{"compound": "Cu2 Hf1", "space_group": "P6/mmm, no. 191", "method": "DFT-PBEsol", "wavenumber of the lowest-lying optical phonon at the Brillouin zone centre (negative if imaginary) [1/cm]": 117.3}
{"compound": "GaSbO4 (gallium antimonate)", "space_group": "C2/m, no. 12", "system": "+1.5% shear deformation between [010] and [001]", "method": "evGW@r²SCAN", "calculated energy gap [eV]": 4.37}
{"compound": "Cs3 H9 Sc2", "space_group": "R-3c, no. 167", "method": "DFT-r2SCAN", "total magnetic moment per atom [Bohr magnetons per atom]": 0.00}
{"compound": "Al3 Mo4 O20 U1", "space_group": "P-1, no. 2", "method": "DFT-r2SCAN", "remark": "the magnetic order is undecided", "maximum local moment m_max [μB]": 0.73, "net magnetization [T]": 0.00, "lowest energy among non-FM spin configurations, referenced to FM [meV per magnetic atom]": -1}
{"compound": "Ba3 Be2 O6 Sr1", "space_group": "P-3m1, no. 164", "method": "DFT-r2SCAN", "hole eff. mass (ab plane) [m₀]": 1.2, "c-axis hole effective mass [m₀]": 21}
{"compound": "YPd7As2", "space_group": "I4/mmm", "method": "DFT-r2SCAN", "occupation n_4p per As atom": 3.5, "occupied As 4p band centre relative to EF [eV]": -4.98}
{"compound": "B2 FeCo", "space_group": "Pm-3m, no. 221", "measured": "bulk modulus 188 GPa (300 K)", "method": "DFT-r2SCAN", "wavenumber shift per unit pressure of the highest-lying mode [cm-1/GPa]": 2.4, "Grüneisen parameter of the highest-frequency mode": 1.69, "minimum phonon Gruneisen parameter with a low-frequency cutoff of 50 cm-1": 1.69, "B [GPa]": 199}
{"compound": "Li16 N8 O1 Ta2", "space_group": "R-3, no. 148", "method": "r²SCAN + spin-orbit coupling", "spin-splitting energy ΔE (VB) [meV]": 0.00, "valence-band linear Rashba/Dresselhaus spin-splitting coefficient [eV Å]": 0.00, "spin splitting ΔCB [meV]": 0.00, "linear spin-splitting coefficient of the conduction band [eV Å]": 0.00}
{"compound": "Fe4 Ni1 Ti5", "space_group": "P4/mmm, no. 123", "method": "DFT-r2SCAN", "ħω_p (intraband, unscreened) [eV]": 3.86, "lowest principal unscreened plasma frequency [eV]": 3.37, "lowest-energy plasmon [eV]": 15.76, "solar absorptance αs (opaque) [%]": 44, "light transmittance τv of a 10 nm layer [%]": 20, "spectral width of the indefinite-permittivity range [eV]": 0.00}
{"compound": "B2 Ca1 O6 Pd1", "space_group": "R-3, no. 148", "system": "at T = 300 K", "method": "DFT-r2SCAN", "ω at 50% κph accumulation [1/cm]": 94, "ω at 90% κph accumulation [1/cm]": 196}
{"compound": "Ge1 V1 Y1", "space_group": "P4/nmm, no. 129", "method": "DFT-r2SCAN", "EFG tensor eigenvalue Vzz for Y [×10²¹ V/m²]": -1.96, "quadrupole asymmetry parameter for yttrium": 0.00, "EFG tensor eigenvalue Vzz for V [×10²¹ V/m²]": 0.85, "quadrupole asymmetry parameter for vanadium": 0.00, "absolute value of eQV_zz/h at the vanadium nucleus [MHz]": 1.07, "highest V NQR frequency [MHz]": 0.230}
{"compound": "Bi1 Ga1 Mn1 O5", "space_group": "P-1, no. 2", "method": "Boltzmann equation in r²SCAN+U", "wave-like tunneling fraction of the lattice thermal conductivity at 300 K from the Boltzmann transport equation with r2SCAN+U [%]": 11.67, "mean fractional phonon linewidth ⟨Γ/ω⟩ at T = 300 K from r²SCAN+U [%]": 2.6}
{"compound": "Ba1 Ir1 P1", "space_group": "P213, no. 198", "method": "DFT-HSE06", "calculated energy gap [eV]": 0.00}
{"compound": "MgZnSe2", "space_group": "Cm", "method": "r²SCAN and r²SCAN+rVV10", "remark": "signs depend on the cell's orientation", "electro-optic tensor element r62 [pm/V]": 0.64, "electro-optic tensor element r13 [pm/V]": -0.59, "electro-optic tensor element r51 [pm/V]": -0.53, "electro-optic tensor element r33 [pm/V]": -0.48}
{"compound": "Ge2 La3 Ni1 Sn3", "space_group": "P-62m, no. 189", "method": "DFT-r2SCAN", "nearest-neighbour Ni–Sn distance [Å]": 2.83, "nearest-neighbour Sn–Ge distance [Å]": 3.02, "nearest-neighbour La–Ni distance [Å]": 3.03}
{"compound": "Ge6 Ta1 Zr2", "space_group": "C222, no. 21", "method": "MACE-MPA-0 (machine-learned potential)", "shear modulus (VRH average) [GPa]": 91.85, "E_Hill [GPa]": 226.6, "Poisson's ratio (Voigt–Reuss–Hill average)": 0.233, "longitudinal sound speed in the polycrystalline material [km s⁻¹]": 5.562, "polycrystalline shear wave velocity [km s⁻¹]": 3.281, "θD from elastic constants [K]": 418.6}
{"compound": "As1 Nb1 Si1", "space_group": "P4/nmm, no. 129", "measured": "volume 16.04 Å³/atom (diffraction)", "method": "DFT-r2SCAN", "volume [Å³ per atom]": 16.2}
{"compound": "Ge1 In2 Ir2 Rh1 Y3", "space_group": "Amm2, no. 38", "method": "DFT-r2SCAN", "volume-normalized absorption cross section of a small nanosphere in water (400–700 nm) [μm²/μm³]": 15, "volume-normalized absorption cross section of a small nanosphere in water (700–1350 nm) [μm²/μm³]": 6.5}
{"compound": "Ti2MoCo", "space_group": "Fm-3m", "method": "DFT-r2SCAN", "bulk modulus [GPa]": 171}
{"compound": "Eu2 H6 Ru1", "space_group": "Fm-3m, no. 225", "method": "DFT-r2SCAN", "n-type DOS effective mass [m₀]": 1.4, "300 K effective density of conduction-band states NC [cm⁻³]": 4.3e+19, "energy offset of the next same-spin conduction band [eV]": 0.44, "energy separation to the opposite-spin conduction band minimum [eV]": 0.11, "valence-band density-of-states effective mass [m₀]": 44, "effective density of states for holes at T = 300 K [cm⁻³]": 7.3e+21}
{"compound": "Si(100) deposited on MgO2H2(0001)", "method": "r²SCAN+rVV10", "interfacial work of separation [J m⁻²]": 0.241, "minimum distance across the interface d_min [Å]": 2.47, "dipole-induced potential shift at the interface [eV]": 0.595}
{"compound": "As1 Cl5 Fr2", "space_group": "I4mm, no. 107", "method": "PET-MAD-S 1.6 (machine-learned potential)", "shear modulus (VRH average) [GPa]": 10.22, "E_Hill [GPa]": 25.01, "elastic stiffness c11 [GPa]": 25.87, "elastic stiffness c12 [GPa]": 15.72, "elastic stiffness c13 [GPa]": 7.37, "elastic stiffness c33 [GPa]": 24.40}
{"compound": "Ba3TiMoO8", "space_group": "R3m", "method": "DFT-HSE06", "calculated smallest direct band-gap energy Eg,dir [eV]": 4.22, "calculated energy gap including spin-orbit interaction [eV]": 4.15}
{"compound": "InxAl1−xSb (x = 0.756)", "space_group": "F-43m, no. 216", "system": "random solid solution", "method": "DFT-HSE06", "calculated energy gap [eV]": 0.81}
{"compound": "TiRu4Al3", "space_group": "I4/mmm", "method": "rVV10", "calculated energy gap [eV]": 0.00}
{"compound": "Mn3 Pd1", "space_group": "P-4m2, no. 115", "method": "PBEsol+DMFT at 600 K with a fixed double counting", "share of the density of states projected onto magnetic ions at the poorer gap edge in dynamical mean-field theory (0 if there is no gap or a wide band sets it) [%]": 0.00, "average long-lived magnetic moment of the Mn atoms from DMFT [μB]": 3.70}
{"compound": "Se8 Tl1 V5", "space_group": "Cm, no. 8", "method": "DFT-r2SCAN", "n-type DOS effective mass [m₀]": 1.4, "300 K effective density of conduction-band states NC [cm⁻³]": 4e+19, "energy offset of the next same-spin conduction band [eV]": 0.10, "energy separation to the opposite-spin conduction band minimum [eV]": 0.49, "mh [m₀]": 3.2, "valence-band density-of-states effective mass [m₀]": 2.7}
{"compound": "Be2TeSe", "space_group": "P-4m2", "system": "at 600 K", "method": "DFT-r2SCAN", "median mean free path (MFP) of heat-conducting phonons [nm]": 49, "median velocity of the phonons responsible for heat conduction [km s⁻¹]": 2.5, "median relaxation time of heat-carrying phonons [ps]": 19}
{"compound": "Co1 Mn1 S3", "space_group": "P-1, no. 2", "method": "DFT-HSE06", "ε∞": 13.4, "RI": 3.66, "linear birefringence": 0.690, "sub-gap reflectivity R": 0.326, "high-frequency polarizability α∞ [Å³ per formula unit]": 15.8}
{"compound": "monoclinic gadolinia(20-1) surface", "system": "O termination above O and 2 Gd, from the bulk band edges", "method": "DFT-r2SCAN", "VBM depth below vacuum [eV]": 6.16}
{"compound": "Mn1 Pt3 Se8", "space_group": "R-3m, no. 166", "method": "r²SCAN+rVV10", "maximum spin moment within an atomic sphere [μB]": 3.27}
{"compound": "Ca4YMg5", "space_group": "P4/mmm", "method": "DFT-r2SCAN", "volume scaling exponent of the magnetic moment": -0.07, "incompressibility K [GPa]": 29.1}